| Crystal | Symmetry | Theory | Result | measured |
|---|---|---|---|---|
| BaPd₄Sb₃ | Cmcm | DFT-r2SCAN | maximum phonon frequency ω_max at the Gamma point (no NAC) 203 cm^-1; minimum optical vibrational frequency 10 cm^-1; Ba vibrational wavenumber (in phase with its own images) 74 cm^-1 | - |
| SiO2 | I-42d | DFT-r2SCAN | maximum phonon frequency ω_max at the Gamma point (no NAC) 1211 cm^-1; intensity of the strongest IR band in the 770–1250 cm⁻¹ region relative to the total IR intensity at all frequencies 27 %; integrated molar absorption coefficient of the strongest IR line from 770 to 1250 cm⁻¹ 747 km/mol per formula unit; integrated infrared intensity per unit volume over the 770–1250 cm⁻¹ region 60.68 km/mol per Å³; strongest IR peak position (770–1250 cm⁻¹) 1071 cm^-1 | SiO2 (rutile (stishovite), P42/mnm): highest zone-centre phonon 967 cm⁻¹ (Raman scattering) |